{"compound": "Mg5Rh3", "space_group": "#139", "method": "r2SCAN", "bulk elastic modulus [GPa]": 97}
{"compound": "KNaS", "space_group": "#62", "system": "N_S", "method": "r²SCAN with HSE06 band edges", "unpaired electron count at charge +2": 1, "unpaired electron count at charge +1": 2, "unpaired electron count at charge 0": 1, "unpaired electron count at charge -1": 0.00}
{"compound": "moganite (O2Si)", "system": "at a temperature of 300 K", "method": "r2SCAN", "100 × F_cubic/F_harmonic at classical thermal displacements": 13, "four-phonon share of heat-carrying phonon scattering in per cent": 24, "coherence contribution to lattice thermal conductivity in percent": 8}
{"compound": "BaTiS3", "space_group": "R-3c", "method": "r²SCAN+D3(BJ)-ATM", "V/N [Å3/atom]": 22.1, "measured": "BaTiS3 (P63/mmc): volume = 22.92 Å³/atom (diffraction)"}
{"compound": "Au2Lu2Sn", "space_group": "#136", "method": "r2SCAN", "zz component of the Sn electric-field-gradient tensor in its principal axis system [×10²¹ V/m²]": 4.65, "Sn-site field-gradient asymmetry parameter": 0.00}
{"compound": "NbO5Ta", "space_group": "#5", "system": "Cl_O (site 1 of 6), 1 of 20 replaced", "method": "LDA", "remark": "doubtful: it includes the strain energy of another functional's geometry", "substitution energy E_sub [eV]": 4.16}
{"compound": "IrRh3", "space_group": "#139", "method": "r2SCAN", "spectral width of the indefinite-permittivity range [eV]": 0.00, "mean imaginary dielectric constant ε₂ due to interband transitions at wavelengths of 800 to 2500 nm": 65}
{"compound": "non-crystalline silicon (density 2.378 g/cm³)", "method": "r²SCAN+rVV10", "remark": "a learned potential made the glass; this method failed its lab check; its conductivities tend to be low", "Allen-Feldman thermal conductivity at 600 K [W/(m K)]": 0.998}
{"compound": "MgCdTe2", "space_group": "P-4m2", "method": "r2SCAN", "lowest zone-center optical phonon frequency (negative if imaginary) [cm⁻¹]": 34.52, "average high-frequency dielectric constant": 6.057, "polarization-averaged long-wavelength refractive index": 2.461}
{"compound": "Ca2N4SnZr", "space_group": "#13", "system": "(10-1) surface plane", "method": "r²SCAN+D3", "surface energy per unit area [J/m^2]": 1.29}
{"compound": "Ruddlesden–Popper O7Sr3V2", "method": "r2SCAN", "remark": "the magnetic order is undecided", "maximum local magnetic moment [μ_B]": 0.81, "μ0M [T]": 0.16, "energy gain of the FM state over the most stable alternative spin configuration [meV per magnetic atom]": 0.0}
{"compound": "Rb2CaMgSb2", "space_group": "P-4m2", "system": "neutral Rb vacancy, 24-atom cell", "method": "DD-RSH-CAM", "calculated electronic gap between occupied and empty levels [eV]": 0.000}